| Compound | Space group | Case | Functional | Mean atomic volume [Å³/atom] | expt. |
|---|---|---|---|---|---|
| Cr2Mn | Cmcm | +0.8% biaxial strain in the (010) plane | r2SCAN+rVV10 | 11.1 | - |
| Sr$_2$Au$_6$Si$_3$ | P$\bar{6}$2m | - | r2SCAN | 20.8 | - |
| Zr2RuO6 | Pmn21 | - | r2SCAN | 12.0 | - |
| SnSbP | C2/m | - | r2SCAN+rVV10 | 25.9 | - |
| Ru$_2$TiSn | P6$_3$/mmc | - | r2SCAN+rVV10 | 16.7 | - |
| Y$_2$SeO$_5$ | Aem2 | - | r2SCAN+D3(BJ) | 14.2 | - |
| MoFe2B4 | Immm | - | SevenNet-l3i5 (machine-learned potential) | 8.3 | volume = 8.47 Å³/atom (diffraction) |
| NaAsF$_6$ | R$\bar{3}$ | - | PBEsol+D3(BJ) | 13.2 | - |
| Sr$_2$Cu$_3$GaSn$_4$ | P$\bar{4}$m2 | - | r2SCAN | 22.7 | - |
| Zr$_2$Ge | I4/mcm | - | HSE06 | 19.9 | - |
| Hf$_2$CN | P4/nmm | - | r2SCAN | 12.0 | - |
| BaYAgSTe2 | Cmcm | - | r2SCAN | 29.6 | - |
| La$_2$NiZnC | P4/mmm | - | r2SCAN | 21.1 | - |
| RbBa2OsO5 | Immm | - | r2SCAN | 17.1 | - |
| Ba$_3$Sb$_2$O$_8$ | R$\bar{3}$m | ε$_{biax}$ = +2.4% in the (0001) plane | r2SCAN | 18.1 | - |
| Cu$_3$Ta$_4$O$_{12}$ | C2/m | - | r2SCAN+U | 14.5 | - |
| KMn$_2$Cl$_6$ | C2/m | - | r2SCAN+U+rVV10 | 26.5 | - |
| La$_2$Y$_2$In$_3$ | Cmmm | - | r2SCAN | 29.8 | - |
| CaY4Pd5 | P4/mmm | - | r2SCAN | 21.5 | - |
| Hf2SnPtSe8 | P2/m | -1.2% uniaxial strain along [100] | HSE06+D3(BJ) | 23.2 | - |
| Al5InAs6 | P-31m | - | r2SCAN | 19.0 | - |
| PtCu$_4$Zn$_4$ | I4/mmm | - | r2SCAN | 12.8 | - |
| Cu$_2$HgSnS$_4$ | I$\bar{4}$2m | ε$_{biax}$ = -0.75% in the (001) plane | r2SCAN+SOC | 21.2 | - |
| Ti2Hg | I4/mmm | - | r2SCAN | 18.0 | - |